DFT results

crystal & symmetry & system & measured & functional & result \\
\hline
Sc2NiIn & #123 & - & - & r2SCAN & formation enthalpy -0.51 eV per atom \\
Ta2Ni7Se & P4/nmm & no spin & - & r2SCAN+rVV10 & calculated density 10.87 g/cc; cohesive energy of the solid 5.67 eV per atom; density of states at the Fermi energy 0.538 per eV per atom \\
InSbS3 & Pnma & - & - & HSE06 & calculated Eg 2.13 eV \\
ScAuSi & P63mc & - & ScAuSi (P-6m2): volume 17.42 Å³/atom (diffraction) & r2SCAN & volume 17.8 Å3/atom \\
Fr2NaFeF6 & #225 & - & - & r2SCAN+U & number of electrons in occupied 3d states per Fe atom 5.5; normalized first moment of the occupied Fe 3d projected density of states about the VBM -4.90 eV; number of electrons in occupied 2p states per F atom 5.8; normalized first moment of the occupied F 2p projected density of states about the VBM -1.61 eV \\
IrAlSi & #38 & - & - & r2SCAN & ρλ along the worst axis 27.8 ×10⁻¹⁶ Ω m² \\
CaO2 & #71 & - & CaO2 (I4/mmm): density 3.23 g/cm³ & r2SCAN & calculated density 3.15 g/cc; energy relative to the most stable decomposition products 21 meV per atom; cohesive energy of the solid 4.71 eV per atom \\
Ba4IrSe & #12 & - & - & r2SCAN+rVV10 & imaginary part of the interband dielectric function at 3 eV 5.1; imaginary part of the interband dielectric function at 5 eV 3.8 \\
MgHf2O5 & #63 & - & - & PET-OMat-S+D3(BJ) (machine-learned potential) & lowest zone-center optical phonon frequency (negative if imaginary) 65.06 1/cm; isotropic average of the lattice thermal conductivity tensor at room temperature 9.626 W/(m K); direction-averaged lattice contribution to the thermal conductivity at room temperature with every element isotopically pure 9.660 W/(m K) \\
ordered AgAlSe1.5S0.5 & #5 & selenium on the aluminum site (Se_Al) & - & r2SCAN with HSE06 band edges & charge-state transition level (+/0) referenced to the VBM 0.80 eV; donor ionization energy (+/0) 1.70 eV; acceptor ionization energy (0/-) 1.28 eV; charge-state transition level (0/-) under the CBM 1.22 eV; charge-state transition level (-/2-) referenced to the VBM 2.28 eV; charge-state transition level (-/2-) under the CBM 0.22 eV \\
ZnSc6S4 & Cmcm & - & - & r2SCAN & volume 18.8 Å3/atom \\
CuTlAs & #129 & - & - & r2SCAN+rVV10 & volume 21.3 Å3/atom \\